DFT results

Compound  Space group  Case  experiment  Method  Remark  V/N [A^3/atom]
Ba2TiMnO6  Fm-3m  -  -  PET-OMat-S (machine-learned potential)  not the ground state  13
Cu2O3  R-3c  -  -  r²SCAN+rVV10  -  9
Rh2CuGe  Fm-3m  -  -  PET-OMAD-S (machine-learned potential)  -  13
HfPt6Ga  P4/mmm  -  -  DFT (r2SCAN)  -  16
Ta2Cr3Si  R-3m  -  -  DFT (r2SCAN)  -  14
VMoWReSe8  Pmm2  -  -  HSE06+D3(BJ)  -  18
hcp Al  P63/mmc  -  Al (Fm-3m): volume = 16.60 Å³/atom (diffraction)  DFT (r2SCAN)  -  16
Nb6FeBi2  P-62m  -  -  r²SCAN-L  -  19
La2SnTe  R-3m  -  -  DFT (r2SCAN)  -  36
MgCdS2  P4/mmm  at 12 GPa  -  r²SCAN0  -  17
Mo4WAl  C2/m  -2% biaxial strain in the (001) plane  -  DFT (r2SCAN)  -  15
BaCa15Bi32O64  C2/m  no spin  -  r²SCAN+rVV10  -  17
K2SeF2Cl4  I4/mmm  -  -  TPSS  -  26
Fe5In  P-3m1  -  -  PET-OMat-S (machine-learned potential)  -  13
AlTe  R-3m  -  -  rev-vdW-DF2  -  32
Ti2NbTe4  C2/m  +0.75% biaxial strain in the (001) plane  -  DFT-PBEsol  -  23